First-principles data

crystal, symmetry, case, experiment, theory, remark, result
Cu3NbSe2S2, #35, Se vacancy defect, -, r2SCAN with HSE06 band edges, -, "zero-phonon line for electron capture in charge state +1 1.25 eV; Franck-Condon shift dFC for capture of an electron by a center of charge +1 0.31 eV; average phonon energy ⟨ħω⟩ for electron trapping at a defect of charge +1 14 meV; lower bound to the Huang-Rhys S factor for electron capture at a centre in charge state +1 22.2; classical activation energy for non-radiative electron capture by a centre of charge +1 0.72 eV; Eem (radiative e⁻ capture, initial charge +1) 0.94 eV"
Ba2HoTaO6, Fm-3m, -, -, HSE, 4f levels left out, theoretical band gap Eg 4.98 eV
Rb3TaS2Se2, #42, "As on the S site, 25% As", -, DSH, -, theoretical energy gap between occupied and unoccupied states 2.001 eV; net μ_spin per cell 1 μ_B; largest single-site spin moment (m_max) 0.396 μ_B
Cu(SCN)2, P-1, -, density 2.356 g/cm³, r2SCAN+rVV10, -, E_above_hull 341 meV atom⁻¹; E_coh per atom 4.81 eV/atom; density ρ 2.55 g cm⁻³
MnAlCr4S8 (manganese aluminum chromium sulfide), #216, at 600 K, -, r²SCAN, -, third-order force as a percentage of the second-order force for classical thermal displacements 26; percentage contribution of four-phonon processes to the scattering of heat-carrying phonons 7; percentage contribution of tunneling to thermal conductivity 6
KYHg2F8 (potassium yttrium mercury fluoride), #47, -, -, r²SCAN, -, E_above_hull 44 meV atom⁻¹; E_coh per atom 3.85 eV/atom; density ρ 6.38 g cm⁻³; heat of formation with spin-orbit effects included -2.763 eV/atom
BaSb2B2O7, #155, Sb-on-Ba antisite defect, -, HSE, further charges may be stable, trap level Et − Ev (1+/0) 2.85 eV; trap depth Ec − Et (1+/0) 0.73 eV
Mn2Ge (manganese germanide), #189, "(11-21) slab, terminated by MnGe over Mn", -, r²SCAN, -, WF 4.21 eV
Fddd Sc2S3 (001) covered by P-6m2 TaN (10-10), -, -, -, r2SCAN+rVV10 with HSE06 band edges, this method failed a lab check: a barrier's change between two metals on one substrate, Schottky barrier height for electrons 0.710 eV; Schottky barrier height for holes 1.22 eV
rhombohedral PdAl, -, (52-70) slab, -, r2SCAN+rVV10, -, specific surface energy 1.81 J/m2
corundum-type In2O3, R-3c, -, In2O3 (Ia-3): electron mass 0.3 m_e (crystalline), r2SCAN+D4, -, electron effective mass 0.19 m₀
scheelite-type lutetium arsenate, -, on the lattice of LuVO4, -, r2SCAN+D3(BJ)-ATM, -, lowest zone-center optical phonon frequency (negative if imaginary) 120.3 cm⁻¹; direction-averaged optical dielectric constant 3.790; mean long-wavelength refractive index 1.947; birefringence (ne − no) -0.048
Rh2MoO6, P42/mnm, -, -, r2SCAN + spin-orbit coupling, "The undoped crystal's own electrons and holes change the coefficient by 10 μV/K or more up to 10²¹ per cm³ at 300 K, up to 10²¹ at 600 K and up to 10²¹ at 900 K, and the second set's often at heavier doping and lower temperature too. Those values, of which some even have their sign reversed, hang on the overlap, and on giving electrons and holes the same relaxation time. r2SCAN can close a real gap. HSE06 gives these bands a gap of 0.63 eV", S_undoped(300 K) with DOS scattering -63 μV/K; S_undoped(600 K) with DOS scattering -58 μV/K; S_undoped(900 K) with DOS scattering -77 μV/K
SrBiSb, Cmcm, -, -, "r2SCAN+rVV10, from the optical spectrum", -, intraband plasma frequency 4.62 eV
Ce2Te5, Cmcm, -, -, r2SCAN+rVV10, -, Te 5p-band center vs. EF (occupied states) -2.87 eV
Tl4V2O7, P-3m1, -, -, HSE, without LO-TO splitting, top zone-centre optical mode 920 cm⁻¹
In4Se3 (tetraindium triselenide), #58, -, -, r2SCAN+rVV10, -, per-axis rms displacement of In atoms from equilibrium at 298 K 0.143 Å; per-axis rms displacement of Se atoms from equilibrium at 298 K 0.123 Å
Mg2ZnCrN4, I-42m, -, -, r²SCAN, -, zz component of the N electric-field-gradient tensor in its principal axis system 1.88 ×10²¹ V/m²; electric field gradient asymmetry η at the nitrogen nucleus 0.92; unsigned quadrupole coupling constant (QCC) of N 0.930 MHz; highest-frequency N NQR line 0.912 MHz
LaMnSi (lanthanum manganese silicide), #129, -, "ordered moment 3.27 μB (powder, for Mn, 1.4 K, neutron diffraction)", r²SCAN, -, maximum local magnetic moment 3.65 μ_B; ferromagnetic stabilization energy relative to the lowest competing magnetic order -146 meV per magnetic atom
Fe2P, P-62m, -, -, vdW-DF3-opt2, -, effective isotropic shear modulus μ 114 GPa; polycrystalline Young's modulus E 291 GPa; isotropic Poisson ratio ν 0.278; C11 360 GPa; C12 174 GPa; C13 134 GPa
InTa2S6, P-3m1, -, -, r²SCAN, -, product of resistivity and electron mean free path along the least favourable axis 95.1 ×10⁻¹⁶ Ω m²
Hf2Ni2GaSb, I-42d, -, -, HSE06 + spin-orbit coupling, -, intrinsic carrier concentration at room temperature 1.1e+15 per cm³; intrinsic carrier concentration at 600 K 6.2e+17 per cm³; intrinsic carrier concentration at 900 K 7.4e+18 per cm³
"interface of Ga0.6875Al0.3125N with Ga0.9375In0.0625N, (0001) orientation, at the in-plane lattice constant of GaN", -, -, -, HSE06 + spin-orbit coupling, -, ΔEc (Ga0.9375In0.0625N relative to Ga0.6875Al0.3125N) -0.517 eV; theoretical band gap Eg of Ga0.6875Al0.3125N 3.795 eV; theoretical band gap Eg of Ga0.9375In0.0625N 2.962 eV
Cs2Pd(CO3)2, #12, -, -, r²SCAN, -, number of electrons in occupied 5p states per Cs atom 6.0; DOS-weighted average of E − E_VBM over occupied Cs 5p states -7.15 eV; number of electrons in occupied 4d states per Pd atom 8.6; DOS-weighted average of E − E_VBM over occupied Pd 4d states -1.71 eV; number of electrons in occupied 2p states per C atom 1.4; DOS-weighted average of E − E_VBM over occupied C 2p states -6.74 eV